| Crystal | Symmetry | Case | experiment | Method | Remark | Result |
|---|---|---|---|---|---|---|
| BaMgAsF | P4/nmm, No. 129 | Nd$_{Ba}$, at the defect's most favorable μ limit | - | r2SCAN with HSE06 band edges | further charges may be stable | charge-state +1 formation energy (E$_F$ at the VB maximum) -0.85 eV; charge-state 0 formation energy (E$_F$ at the VB maximum) 1.11 eV |
| K$_3$BiAs$_6$Se$_{12}$ | P$\bar{3}$, No. 147 | - | - | r2SCAN+rVV10 | - | stiffness matrix element C$_{11}$ 47.5 GPa; stiffness matrix element C$_{12}$ 14.2 GPa; stiffness matrix element C$_{13}$ 9.8 GPa; stiffness matrix element C$_{33}$ 23.0 GPa; stiffness matrix element C$_{44}$ 8.9 GPa; stiffness matrix element C$_{14}$ 0.9 GPa |
| Mg$_2$AgAu$_3$ | P4/mmm, No. 123 | - | - | r²SCAN | - | interband ε$_2$ at 3 eV 3.1; interband ε$_2$ at 5 eV 3.3 |
| Hf$_7$TiO$_{16}$ | P$\bar{1}$, No. 2 | (01$\bar{1}$) face, top layer 2 O, then 2 O and HfTiO$_2$, from the bulk band edges | - | r²SCAN | - | surface ionization potential 6.58 eV |
| Hf$_2$TiAlN | P4/mmm, No. 123 | - | - | r²SCAN | - | magnetic moment 0.00 μB/atom |
| Zr$_5$GaSn$_3$ | P6$_3$/mcm, No. 193 | - | volume 21.21 Å³/atom (diffraction) | r²SCAN | - | volume 21.4 Å^3/atom |
| ZrTiCo$_4$ | F$\bar{4}$3m, No. 216 | - | - | r²SCAN | - | average QTAIM atomic volume of Zr 13.4 Å^3; average QTAIM atomic volume of Ti 10.7 Å^3; average QTAIM atomic volume of Co 13.8 Å^3 |
| Sr$_3$In$_8$Ga$_3$ | Immm, No. 71 | - | - | r²SCAN | - | E$_{form}$ -0.38 eV atom⁻¹ |